{"formula": "zinc-blende gallium monoarsenide", "measured": "band gap = 1.35 eV (direct), band gap = 1.43 eV (bulk), density = 5.36 g/cm³ (zincblende)", "xc": "hybrid DFT (HSE06)", "computed E_g^dir [eV]": 1.28, "computed band gap in the presence of spin-orbit coupling [eV]": 1.17, "ρ [g/cm3]": 5.24, "formation energy with respect to competing phases [meV/atom]": -451}
{"formula": "chalcopyrite CuGaTe2", "sg": "I-42d", "measured": "band gap = 1.24 eV (300 K, p-type), density = 5.99 g/cm³ (chalcopyrite)", "xc": "hybrid DFT (HSE06)", "computed E_g^dir [eV]": 1.33, "ρ [g/cm3]": 5.83, "formation energy with respect to competing phases [meV/atom]": -73}
{"formula": "Tl3Tb2HoTe6", "sg": "C2/m", "xc": "hybrid DFT (HSE06)", "remark": "4f levels left out", "computed E_g^dir [eV]": 1.61, "computed band gap in the presence of spin-orbit coupling [eV]": 0.82, "computed spin-orbit-corrected direct band-gap energy [eV]": 1.36}
{"formula": "monoclinic Fe₈Ti₃O₁₈", "sg": "C2/m", "xc": "hybrid DFT (HSE06)", "computed E_g^dir [eV]": 3.27, "ρ [g/cm3]": 4.10, "formation energy with respect to competing phases [meV/atom]": 57}
{"formula": "monoclinic TlBrCl₄", "sg": "C2/c", "xc": "hybrid DFT (HSE06)", "computed E_g^dir [eV]": 2.68, "computed band gap in the presence of spin-orbit coupling [eV]": 2.68, "computed spin-orbit-corrected direct band-gap energy [eV]": 2.68}
{"formula": "orthorhombic KYHgSe₃", "sg": "Cmcm", "xc": "hybrid DFT (HSE06)", "computed E_g^dir [eV]": 2.21, "computed band gap in the presence of spin-orbit coupling [eV]": 2.10, "computed spin-orbit-corrected direct band-gap energy [eV]": 2.10}
{"formula": "monoclinic Ba₄AsPI₂", "sg": "P2/m", "xc": "hybrid DFT (HSE06)", "computed E_g^dir [eV]": 1.81, "computed band gap in the presence of spin-orbit coupling [eV]": 1.76, "computed spin-orbit-corrected direct band-gap energy [eV]": 1.76}
{"formula": "trigonal Mn₃Nb₆O₁₁", "sg": "P-3m1", "xc": "hybrid DFT (HSE06)", "computed E_g^dir [eV]": 1.67, "computed band gap in the presence of spin-orbit coupling [eV]": 1.27}
{"formula": "hexagonal GdNHBr", "sg": "P6₃mc", "xc": "hybrid DFT (HSE06)", "computed E_g^dir [eV]": 5.18}
{"formula": "RbHC4O4Cl6", "sg": "C2/c", "xc": "hybrid DFT (HSE06)", "computed E_g^dir [eV]": 5.95, "computed band gap in the presence of spin-orbit coupling [eV]": 5.90}
{"formula": "monoclinic SrCa(O₂)₂", "sg": "C2", "xc": "DFT (r2SCAN)", "computed E_g^dir [eV]": 4.06}
{"formula": "trigonal CaLaOsO₆", "sg": "P312", "xc": "hybrid DFT (HSE06)", "computed E_g^dir [eV]": 0.85}
{"formula": "tetragonal KNaUSiO₆", "sg": "P4₂/m", "xc": "hybrid DFT (HSE06)", "computed E_g^dir [eV]": 4.06}
{"formula": "monoclinic NbP₂NCl₁₂", "sg": "C2/c", "xc": "hybrid DFT (HSE06)", "computed E_g^dir [eV]": 3.62, "computed band gap in the presence of spin-orbit coupling [eV]": 3.56}
{"formula": "CuCrF5", "sg": "C2/m", "xc": "r²SCAN+U", "computed E_g^dir [eV]": 1.69}
{"formula": "tetragonal Al₂SbAs", "sg": "I-42d", "xc": "hybrid DFT (HSE06)", "computed E_g^dir [eV]": 1.83, "computed band gap in the presence of spin-orbit coupling [eV]": 1.68}
{"formula": "rhombohedral silver tantalate", "sg": "R3c", "xc": "HSE06, corrected for spin-orbit coupling", "computed E_g^dir [eV]": 3.49}
{"formula": "orthorhombic NaLi₅S₃", "sg": "Imm2", "xc": "hybrid DFT (HSE06)", "computed E_g^dir [eV]": 4.61}
{"formula": "Rb2USnS4", "sg": "P2/m", "xc": "hybrid DFT (HSE06)", "computed E_g^dir [eV]": 2.06}
{"formula": "trigonal NaLiUBr₆", "sg": "P-31c", "xc": "hybrid DFT (HSE06)", "computed E_g^dir [eV]": 3.14}
{"formula": "triclinic Rb₄CuCo₂O₇", "sg": "P-1", "xc": "hybrid DFT (HSE06)", "computed E_g^dir [eV]": 2.84}
{"formula": "trigonal Ac₂H₂SeS", "sg": "P-3m1", "xc": "hybrid DFT (HSE06)", "computed E_g^dir [eV]": 3.38, "computed band gap in the presence of spin-orbit coupling [eV]": 3.23, "computed spin-orbit-corrected direct band-gap energy [eV]": 3.34}
{"formula": "orthorhombic BeGeN₂", "sg": "Pna2₁", "measured": "BeGeN2 (Pmc21): band gap = 4.9 eV (powder, diffuse reflectance)", "xc": "hybrid DFT (HSE06)", "computed E_g^dir [eV]": 5.00, "computed band gap in the presence of spin-orbit coupling [eV]": 5.00}
{"formula": "Rb3LiCu2F9", "sg": "P-3m1", "xc": "hybrid DFT (HSE06)", "computed E_g^dir [eV]": 1.08}
{"formula": "trigonal CsInGeCl₆", "sg": "P312", "xc": "r²SCAN+rVV10", "computed E_g^dir [eV]": 3.47}
{"formula": "trigonal TmY₂O₃BrCl₂", "sg": "P-3m1", "xc": "hybrid DFT (HSE06)", "remark": "4f levels left out", "computed E_g^dir [eV]": 5.38}
{"formula": "monoclinic SrBiGaS₄", "sg": "P2₁/m", "xc": "hybrid DFT (HSE06)", "computed E_g^dir [eV]": 2.58, "computed band gap in the presence of spin-orbit coupling [eV]": 2.03, "computed spin-orbit-corrected direct band-gap energy [eV]": 2.15}
{"formula": "FrAlS2", "sg": "C2/c", "xc": "hybrid DFT (HSE06)", "computed E_g^dir [eV]": 4.34, "computed band gap in the presence of spin-orbit coupling [eV]": 4.32, "computed spin-orbit-corrected direct band-gap energy [eV]": 4.33}
{"formula": "Tb3CuSnSe7", "sg": "P63", "xc": "hybrid DFT (HSE06)", "remark": "4f levels left out", "computed E_g^dir [eV]": 1.93, "computed band gap in the presence of spin-orbit coupling [eV]": 1.86, "computed spin-orbit-corrected direct band-gap energy [eV]": 1.86}
{"formula": "monoclinic Ba₂RhIrO₆", "sg": "C2/m", "xc": "hybrid DFT (HSE06)", "computed E_g^dir [eV]": 0.81}
{"formula": "La3SmSi4O5N6", "sg": "P213", "xc": "hybrid DFT (HSE06)", "remark": "4f levels left out", "computed E_g^dir [eV]": 4.91}
{"formula": "cubic CoSc₂Se₄", "sg": "Fd-3m", "xc": "r²SCAN+rVV10", "computed E_g^dir [eV]": 0.96}